SOGGA run on double perovskite barium iron molybdenum oxide in Fm-3m, cubic, -2.4% (110) biaxial strain, out-of-plane dimension fixed finished: net magnetization = 0.40 μB per atom; vs measured: unstrained Ba2FeMoO6 (Fm-3m): saturation moment per atom 0.37 μB (polycrystal, 8 K, SQUID magnetometry)